Computed values

DFT (r2SCAN) gives BaCe₂YbO₆ [R3] a density of 7.02 g/cm³, an energy above competing phases of 34 meV/atom, a cohesive energy of 6.39 eV/atom and a states at Fermi level of 0.99 per eV per atom.
r2SCAN+rVV10 predicts that Li₂HgSc₂Te₅ [P3m1] has a density of 5.71 g/cm³, an energy above competing phases of 47 meV/atom and a cohesive energy of 3.59 eV/atom.
DFT (r2SCAN) predicts that CoCuBe₂ [P4/mmm] has a density of 6.49 g/cm³, a cohesive energy of 4.26 eV/atom and a states at Fermi level of 0.194 per eV per atom.
DFT (r2SCAN) predicts that LaPdSn [Imm2] has a density of 8.11 g/cm³, a cohesive energy of 4.74 eV/atom and a states at Fermi level of 0.47 per eV per atom.
DFT (r2SCAN) predicts that NaBi3O4Cl2 [Amm2] has a density of 7.03 g/cm³, an energy above competing phases of -20 meV/atom and a cohesive energy of 3.71 eV/atom.
DFT (r2SCAN) gives TlBaLaF₆ [P6̄] a density of 6.45 g/cm³ and a cohesive energy of 5.30 eV/atom.
r2SCAN+rVV10 gives Re2Se3S [P-1] a density of 8.70 g/cm³, an energy above competing phases of 25 meV/atom and a cohesive energy of 5.03 eV/atom.
DFT (r2SCAN) gives MoPO4 [Cmcm] a density of 4.57 g/cm³, an energy above competing phases of 19 meV/atom and a cohesive energy of 5.53 eV/atom.
DFT (r2SCAN) gives Li₂BAsO₄ [P2₁] a density of 2.79 g/cm³ and a cohesive energy of 5.04 eV/atom.
In the lab, ZrCl3 (phase not stated) shows a density of 3 g/cm³ (291 K). r2SCAN+rVV10 gives ZrCl₃ [Pmmn] a density of 3.11 g/cm³, an energy above competing phases of 5 meV/atom and a cohesive energy of 4.59 eV/atom.
DFT (r2SCAN) gives Fe₂VAl [I4/mmm] (without spin polarization) a density of 6.95 g/cm³, a cohesive energy of 4.61 eV/atom and a states at Fermi level of 0.044 per eV per atom.
DFT (r2SCAN) predicts that SrGeIrO₆ [P312] has a density of 6.16 g/cm³, an energy above competing phases of 4 meV/atom and a cohesive energy of 5.03 eV/atom.
r2SCAN+rVV10 predicts that MgHfTe₃ [Fddd] has a density of 6.59 g/cm³, an energy above competing phases of 114 meV/atom and a cohesive energy of 4.09 eV/atom.
Measurements on KMgAs (P4/nmm) find a = 4.546, c = 7.716 Å. DFT (PBEsol) predicts that KMgAs [P4/nmm] has a density of 2.899 g/cm³, a mean distance to the nearest neighbour of 2.956 Å, a lattice constant a of 4.528 Å, a lattice constant c of 7.728 Å and a mean distance from the As site to its 4 nearest neighbours of 2.713 Å.
In experiments on BiTe0.5S0.5 (ingodite, P-3m1), the density is 7.88 g/cm³ (calculated from X-ray cell). DFT (PBE) gives ordered BiTe₀.₅S₀.₅ [P3m1] a density of 7.29 g/cm³, an energy above competing phases of 16 meV/atom, a cohesive energy of 2.88 eV/atom and a states at Fermi level of 0.06 per eV per atom.
DFT (r2SCAN) gives KMnSb [P4/nmm] a density of 4.03 g/cm³, an energy above competing phases of -172 meV/atom and a cohesive energy of 2.77 eV/atom.
DFT (r2SCAN) gives GdCo₂Be₃ [P6/mmm] a density of 6.81 g/cm³, a cohesive energy of 4.23 eV/atom and a states at Fermi level of 0.66 per eV per atom.
DFT (r2SCAN) gives KLiBe₂As₂ [P6₃/mmc] a density of 3.14 g/cm³ and a cohesive energy of 3.17 eV/atom.
rev-vdW-DF2 gives ScB₂N₃ [C2/m] a density of 3.374 g/cm³, a mean distance to the nearest neighbour of 1.579 Å, a lattice constant a of 12.01 Å, a lattice constant b of 2.605 Å, a lattice constant c of 7.728 Å and a β of the conventional cell of 117.9 °.
r2SCAN+rVV10 gives SrNiP₂ [Cmcm] a density of 3.61 g/cm³, an energy above competing phases of 290 meV/atom, a cohesive energy of 4.12 eV/atom and a states at Fermi level of 0.55 per eV per atom.
r2SCAN+rVV10 gives LaThAu [Pnma] (without spin polarization) a density of 10.79 g/cm³, a cohesive energy of 5.26 eV/atom and a states at Fermi level of 1.129 per eV per atom.
DFT (PBE) predicts that LaRh2Si2 [I4/mmm] has a density of 7.51 g/cm³, an energy above competing phases of -56 meV/atom, a cohesive energy of 6.03 eV/atom and a states at Fermi level of 0.59 per eV per atom.
r2SCAN+rVV10 gives Cs2TlBiF6 [Fm-3m] a density of 5.76 g/cm³, an energy above competing phases of 41 meV/atom and a cohesive energy of 3.81 eV/atom.
r2SCAN+rVV10 predicts that LiMo₃Se₃ [P6₃/m] has a density of 5.82 g/cm³ and a cohesive energy of 4.63 eV/atom.